Simulation summary

Sn3Rh9Y3Si2 in P-62m was studied in r2SCAN, where its E_hull equals 0.0 meV per atom, its cohesive energy equals 5.66 eV/atom, its density of states at the Fermi level equals 0.18 per eV per atom, its unrenormalized Sommerfeld coefficient γ0 equals 7.3 mJ/(mol K²), its mass density equals 9.28 g/cm3 and its formation energy with SOC equals -0.925 eV/atom.
Within r2SCAN+rVV10, PtTe in R-3m is found to have a S_vib(50 K) of 14.0 J/(mol K), a S_vib(100 K) of 35.2 J/(mol K), a S_vib(200 K) of 65.0 J/(mol K), a S_vib(298 K) of 83.8 J/(mol K), a S_vib(600 K) of 118.2 J/(mol K) and a S_vib(1000 K) of 143.4 J/(mol K). As measured, PtTe (R-3m) has a standard entropy of 81.22 J/(mol K) (298.15 K, third-law entropy from heat capacity).
Within r2SCAN, GaCr3N in P21/m is found to have an E_hull of 62 meV per atom, a cohesive energy of 3.95 eV/atom, a density of states at the Fermi level of 0.21 per eV per atom, an unrenormalized Sommerfeld coefficient γ0 of 2.55 mJ/(mol K²) and a mass density of 6.50 g/cm3.
Within PBEsol+DMFT, Co9InSn2 in P4/mmm is found to have an electronic specific heat coefficient of 211.3 mJ/(mol K²).
Co4Pd3Pt in I4/mmm was studied in PBEsol+DMFT, where its electronic specific heat coefficient equals 388.80 mJ/(mol K²).
NiV3Y2 in C2 (double counting: fixed, bands: pbesol, kelvin: 600) was studied in PBEsol+DMFT at 600 K with a fixed double counting, where its DMFT magnetic-ion character of the band-edge states (lesser of the two edge values, 0 if there is no gap or a broad band defines it) equals 0.00 % and its electronic heat capacity coefficient by DMFT equals 42.6 mJ/(mol K²).
Ir4NaS8 in Cm was studied in r2SCAN, where its E_hull equals 0.0 meV per atom, its cohesive energy equals 4.73 eV/atom, its density of states at the Fermi level equals 0.30 per eV per atom, its unrenormalized Sommerfeld coefficient γ0 equals 9.1 mJ/(mol K²), its mass density equals 7.44 g/cm3 and its formation energy with SOC equals -0.636 eV/atom.
ZnHgMg2Se4 in I-42m was studied in r2SCAN, harmonic, at constant volume, where its harmonic heat capacity CV at 298 K (r2SCAN) equals 187.2 J/(mol K).
Al7Ag2Ba3 in R-3m was studied in r2SCAN, where its E_hull equals 60 meV per atom, its cohesive energy equals 3.32 eV/atom, its density of states at the Fermi level equals 0.43 per eV per atom, its unrenormalized Sommerfeld coefficient γ0 equals 12.1 mJ/(mol K²) and its mass density equals 4.77 g/cm3.
CoIrV6 in I4/mmm was studied in PBEsol+DMFT, where its electronic specific heat coefficient equals 33.432 mJ/(mol K²).
Within r2SCAN, Ir4RuCo3 in P4/mmm is found to have an E_hull of 64 meV per atom, a cohesive energy of 6.08 eV/atom, a density of states at the Fermi level of 1.00 per eV per atom, an unrenormalized Sommerfeld coefficient γ0 of 18.96 mJ/(mol K²), a mass density of 16.78 g/cm3 and a formation energy with SOC of 0.032 eV/atom.
Within r2SCAN, harmonic, at constant volume, Tc3Co4Si in I4/mmm is found to have a harmonic heat capacity CV at 298 K (r2SCAN) of 181.6 J/(mol K).
Al7Zn in Fm-3m was studied in r2SCAN, where its E_hull equals 20 meV per atom, its cohesive energy equals 3.31 eV/atom, its density of states at the Fermi level equals 0.28 per eV per atom, its unrenormalized Sommerfeld coefficient γ0 equals 5.36 mJ/(mol K²) and its mass density equals 3.35 g/cm3.
Fe9V2Zr in R-3m was studied in r2SCAN, where its E_hull equals 105 meV per atom, its cohesive energy equals 4.78 eV/atom, its density of states at the Fermi level equals 0.50 per eV per atom, its unrenormalized Sommerfeld coefficient γ0 equals 14.2 mJ/(mol K²) and its mass density equals 7.24 g/cm3.
Within r2SCAN, In3RhY8 in P63mc is found to have an E_hull of 0.0 meV per atom, a cohesive energy of 4.37 eV/atom, a density of states at the Fermi level of 0.12 per eV per atom, an unrenormalized Sommerfeld coefficient γ0 of 3.4 mJ/(mol K²) and a mass density of 5.76 g/cm3.
Within r2SCAN, anti-ThCr2Si2-type BiGd2O2 is found to have a molar heat capacity at constant volume at 50 K of 40.5 J/(mol K), a molar heat capacity at constant volume at 100 K of 66.5 J/(mol K), a molar heat capacity at constant volume at 200 K of 95.0 J/(mol K), a molar heat capacity at constant volume at 298 K of 108.5 J/(mol K), a molar heat capacity at constant volume at 600 K of 120.0 J/(mol K) and a molar heat capacity at constant volume at 1000 K of 123.0 J/(mol K).